First-principles data

Task: estimate the PET-OMAD-S (machine-learned potential) result for β-tin Si (space group No. 141).
Answer: softest optical mode frequency at q = 0 (negative if unstable) 139.4 cm^-1, mean linear expansion coefficient α at 300 K 11.67 ppm/K, α_⊥c(300 K) 3.920 ppm/K, linear thermal expansion coefficient parallel to the c axis at 300 K 27.16 ppm/K, average Grüneisen parameter at 300 K 1.581 and isobaric heat capacity at 300 K 22.63 J/(mol K)
Experimentally, Si (Fd-3m) has a Grüneisen parameter of 0.44 (single crystal, 300 K) and a heat capacity of 20 J/(mol K) (at STP). Experimentally, Si (diamond structure, Fd-3m) has a linear thermal expansion coefficient of 2.6 10⁻⁶/K (298 K). Experimentally, Si (diamond, Fd-3m) has a linear thermal expansion coefficient of 2.59 10⁻⁶/K (300 K). Experimentally, Si (fcc, Fd-3m) has a linear thermal expansion coefficient of 2.5 10⁻⁶/K (293 K).

Task: estimate the PET-OMAD-S (machine-learned potential) result for SrGaSiH (space group No. 156).
Answer: softest optical mode frequency at q = 0 (negative if unstable) 128.0 cm^-1, mean linear expansion coefficient α at 300 K 17.79 ppm/K, α_⊥c(300 K) 6.526 ppm/K, linear thermal expansion coefficient parallel to the c axis at 300 K 40.33 ppm/K, average Grüneisen parameter at 300 K 1.488 and isobaric heat capacity at 300 K 77.24 J/(mol K)

Q: What does DFT (PBEsol) give for full-Heusler LiIrGa₂ (at 6 GPa)?
A: The softest optical mode frequency at q = 0 (negative if unstable) is 167.3 cm^-1, the mean linear expansion coefficient α at 300 K is 10.06 ppm/K, the average Grüneisen parameter at 300 K is 1.768, the isobaric heat capacity at 300 K is 92.32 J/(mol K) and the entropy at 298.15 K is 125.56 J/(mol K).

Task: estimate the DFT (PBEsol) result for PbF₂ (space group No. 225) (at 10 GPa).
Answer: softest optical mode frequency at q = 0 (negative if unstable) 167.5 cm^-1, mean linear expansion coefficient α at 300 K 9.945 ppm/K, average Grüneisen parameter at 300 K 1.463, isobaric heat capacity at 300 K 70.02 J/(mol K) and entropy at 298.15 K 97.59 J/(mol K)
Measurements on PbF2 (Fm-3m) at ambient pressure find a linear thermal expansion coefficient of 28.5 10⁻⁶/K (300 K). Measurements on PbF2 (beta, Fm-3m) at ambient pressure find a heat capacity of 74.27 J/(mol K) (298.15 K). Measurements on PbF2 (fluorite, Fm-3m) at ambient pressure find a Grüneisen parameter of 0.8 (low-temperature limit). Measurements on PbF2 (β, Fm-3m) at ambient pressure find a standard entropy of 114.4 J/(mol K) (298.15 K).